Computed values

Within HSE06, BeSe (space group P42/mnm) (+2% uniaxial strain along [001], other dimensions held) is found to have a computed smallest direct gap of 4.090 eV, an energy relative to the unstrained cell of 3.410 meV/atom and a uniaxial stress, positive in tension of 3.106 GPa. In the lab, unstrained BeSe (zincblende, F-43m) shows a smallest direct gap of 5.5 eV (direct gap at zone centre).
α-B (+1.2% equibiaxial strain in (0001)) was studied in HISS, where its computed smallest direct gap equals 2.937 eV. In the lab, B (amorphous) shows a smallest direct gap of 1.38 eV (film, from spectral dependence of imaginary permittivity, optical constants).
MgZnSSe (space group P-4m2) (+1% equibiaxial strain in (001)) was studied in HSE06, where its computed smallest direct gap equals 3.210 eV.
Within MGGAC, RhTeCl (space group C2/m) is found to have a computed smallest direct gap of 1.324 eV. In experiments on it, the band gap is 0.7 eV (295 K, transmission EELS excitation onset).
S (space group P3221) (+3.6% shear, axes [1-100] and [11-20]) was studied in PBEsol0, where its computed smallest direct gap equals 4.148 eV.
Hg2Mg3SSe4 (space group R3m) (+2.4% [0001] uniaxial strain) was studied in HSEsol, where its computed smallest direct gap equals 0.876 eV.
4H-SnS2 (space group P63mc) (at p = 6 GPa) was studied in LDA, where its computed smallest direct gap equals 0.975 eV. As measured, SnS2 (CdI2 type (C6), P-3m1) at ambient pressure has a smallest direct gap of 2.88 eV (direct transition, optical absorption).
Within r2SCAN+SOC, Ga2Se2Te (space group I41md) (+1% [001] uniaxial strain) is found to have a computed smallest direct gap of 1.952 eV.
Within vdW-DF-cx, MgCd3SeTe3 (space group Pmm2) (+2% [010] uniaxial strain) is found to have a computed smallest direct gap of 0.788 eV.
Within TPSSh, AgCN (space group R3m) (-0.5% biaxial strain in the (11-20) plane) is found to have a computed smallest direct gap of 4.637 eV.
PbCdSn2Te4 (space group C2/m) was studied in HISS, where its computed smallest direct gap equals 1.177 eV and its hole mass (harmonic mean over directions) equals 0.157 m_e.
Within TM, In2Ga2BN5 (space group R3m) is found to have a computed smallest direct gap of 0.166 eV.
the lanthanum silver gallium sulfide LaAg2GaS4 (space group I-4) was studied in PBEsol, where its computed smallest direct gap equals 1.666 eV.
Within rSCAN, the strontium aluminum sulfide SrAl2S4 (space group I422) is found to have a computed smallest direct gap of 4.410 eV.
the Ru-Ga compound RuGa2 (space group Fddd) (+2.25% equibiaxial strain in (001)) was studied in PBEsol, where its computed smallest direct gap equals 1.053 eV.
Within HSE06, Hg3Zn3SSe5 (space group P3m1) (+1.2% biaxial strain in the (0001) plane) is found to have a computed smallest direct gap of 0.591 eV.
The (11-20) surface of InGaP2 (space group R-3m) (9.9 Å film) was studied in HISS+SOC, where its computed smallest direct gap equals 1.659 eV. Experiment gives bulk InGaP2 (alloy, F-43m) a band gap of 1.9 eV (295 K).
orthorhombic ZnGeN2 (space group Pna21) (-2% [100] uniaxial strain) was studied in HSE06, where its computed smallest direct gap equals 3.231 eV. As measured, unstrained ZnGeN2 (orthorhombic, Pna21) has a band gap of 3.3 eV.
Within rSCAN, the cesium magnesium iodide CsMgI3 (space group P63/mmc) is found to have a computed smallest direct gap of 3.808 eV. When CsMgI3 (P63/mmc) is measured, the band gap is 4.8 eV (CsNiCl3 type, approximate value).
Within HSE06, GaAl5As5Sb (space group P3m1) is found to have a computed smallest direct gap of 0.949 eV and a hole mass (harmonic mean over directions) of 0.280 m_e.
the barium yttrium copper sulfide BaYCuS3 (space group Cmcm) (+2.25% shear, axes [001] and [010]) was studied in HISS, where its computed smallest direct gap equals 2.814 eV, its energy relative to the unstrained cell equals 0.405 meV/atom and its shear stress equals 0.257 GPa.
Ba5SSe4 (space group Immm) was studied in SCAN+rVV10, where its computed smallest direct gap equals 2.426 eV.
Within HSE06, Pb4Ga4GeS12 (space group P-421c) is found to have a computed smallest direct gap of 3.347 eV. In the lab, Pb4Ga4GeS12 (P-421c) shows a band gap of 2.35 eV (optical spectrum).
the lanthanum palladium antimonide LaPdSb (space group F-43m) (fixed ErPdSb cell) was studied in r2SCAN+SOC, where its computed smallest direct gap equals 0.988 eV.
Within r2SCAN, Ga2TeSe (space group Ima2) (+3% biaxial strain in the (001) plane) is found to have a computed smallest direct gap of 0.471 eV. In experiments on GaTe0.5Se0.5 (alloy, monoclinic, C2/m), the band gap is 1.8 eV (nanostructure, photoluminescence).
Within r2SCAN, Li2CdSiSe4 (space group I-4) (under uniaxial strain of -2.4% in the [100] direction, other dimensions fixed) is found to have a computed smallest direct gap of 3.045 eV.
the actinium scandium tungsten oxide AcScWO6 (space group P312) was studied in HSE12+SOC, where its computed smallest direct gap equals 5.160 eV.
Within r2SCAN+D4, In3GaAs2Sb2 (space group Pmm2) (+3% equibiaxial strain in (001)) (remark: doubtful: the gap is so narrow that the bands may be crossed or inverted) is found to have a computed smallest direct gap of 0.058 eV.
SrPb2SnTe3S (space group Pm) (+2% uniaxial strain along [100]) was studied in HSE06, where its computed smallest direct gap equals 1.300 eV, its hole mass (harmonic mean over directions) equals 0.158 m_e, its energy relative to the unstrained cell equals 1.323 meV/atom and its uniaxial stress, positive in tension equals 0.630 GPa.
Zn4SSe2Te (space group Pmm2) was studied in HSE06, where its computed smallest direct gap equals 2.024 eV.
Na2AsGeH (space group P21/m) was studied in HSE06, where its computed smallest direct gap equals 1.238 eV.
Within HSE06, the barium carbide BaC2 (space group C2/c) is found to have a computed smallest direct gap of 3.181 eV.